{"compound": "NbTi3N4", "space_group": "Cmmm, no. 65", "method": "MACE-MPA-0 (machine-learned potential)", "lowest optical-branch frequency at the BZ center (negative for an imaginary mode) [cm^-1]": 108.4}
{"compound": "rutile SnO2", "space_group": "P42/mnm", "system": "-2% biaxial strain in the (001) plane", "method": "MACE-MPA-0+D3(BJ) (machine-learned potential)", "lowest optical-branch frequency at the BZ center (negative for an imaginary mode) [cm^-1]": 74.03}
{"compound": "AgSn", "space_group": "P-3m1, no. 164", "method": "DFT-LDA", "lowest optical-branch frequency at the BZ center (negative for an imaginary mode) [cm^-1]": 15.75}
{"compound": "NiAgRu2", "space_group": "P4/mmm, no. 123", "method": "PET-OMat-S (machine-learned potential)", "lowest optical-branch frequency at the BZ center (negative for an imaginary mode) [cm^-1]": 66.89}
{"compound": "rock-salt ScS", "space_group": "Fm-3m, no. 225", "system": "+2% isotropic strain within the (111) plane", "method": "GGA-PBEsol", "lowest optical-branch frequency at the BZ center (negative for an imaginary mode) [cm^-1]": 312.2, "e-ph resistivity at room temperature (I ∥ c) [uOhm cm]": 31.99, "dimensionless electron–phonon coupling λel-ph": 0.863, "electron mean free path (EMFP) at room temperature [nm]": 2.773, "expt.": "unstrained ScS (Fm-3m): resistivity = 20 μΩ cm (300 K); unstrained ScS (rocksalt, Fm-3m): electron–phonon coupling constant = 0.61 (ceramic, by McMillan's formula, specific heat with McMillan formula)"}
{"compound": "white tin (Sn)", "system": "-1.6% isotropic strain within the (001) plane", "method": "PET-OMAD-S (machine-learned potential)", "lowest optical-branch frequency at the BZ center (negative for an imaginary mode) [cm^-1]": 45.12}
{"compound": "NiPdGeSi", "space_group": "Pmn2_1, no. 31", "method": "SevenNet-0 (machine-learned potential)", "remark": "doubtful: it relaxed to a cell whose proportions differ from the given one's by over 8%", "lowest optical-branch frequency at the BZ center (negative for an imaginary mode) [cm^-1]": 72.05}
{"compound": "InGa2P2As", "space_group": "P3m1, no. 156", "method": "GFN1-xTB (tight binding)", "lowest optical-branch frequency at the BZ center (negative for an imaginary mode) [cm^-1]": 45.39}